Simulation summary

crystal & space group & measured & functional & remark & result \\
\hline
C$_{8}$H$_{16}$N$_{2}$O$_{6}$ & P2$_{1}$/c & - & r²SCAN+rVV10 & - & E$_{form}$ -0.50 eV/atom \\
scandium(III) selenide & R$\bar{3}$m & - & r²SCAN+rVV10 & - & mean onsite force constant of the scandium atoms 126 N/m; mean onsite force constant of the selenium atoms 109 N/m \\
L12 TiPd$_{3}$ & - & TiPd3 (P63/mmc): formation enthalpy = -260 kJ/mol & hybrid DFT (HSE06) & - & E$_{form}$ -0.77 eV/atom \\
K2Fe(PO4)2 & P-3 & - & r²SCAN+U & - & avg. spin mag. moment per Fe (own + induced) 4 μB \\
Y2IrO6 & P42/mnm & - & DFT (r2SCAN) & - & E$_{form}$ -2.43 eV/atom \\
YRh$_{3}$Si$_{7}$ & R$\bar{3}$c & - & DFT (r2SCAN) & - & ε$_{2}$ at 0.5 eV excluding the intraband (Drude) term 8.9; ε$_{2}$ at 0.75 eV excluding the intraband (Drude) term 9.0; ε$_{2}$ at 1 eV excluding the intraband (Drude) term 15; ε$_{2}$ at 1.25 eV excluding the intraband (Drude) term 21; ε$_{2}$ at 1.5 eV excluding the intraband (Drude) term 22; ε$_{2}$ at 2 eV excluding the intraband (Drude) term 18 \\
MnTe & Fm-3m & - & PBEsol+DMFT & not the ground state & highest long-lived on-site d-electron moment in the paramagnetic (PM) phase 3.994 μB; largest instantaneous d-shell magnetic moment 4.071 μB \\
L12 ZrRh$_{3}$ & - & - & DFT (r2SCAN) & - & L* value 77; a* (CIELAB colour) 12; color parameter b* -4; chroma (C*$_{ab}$) 13 \\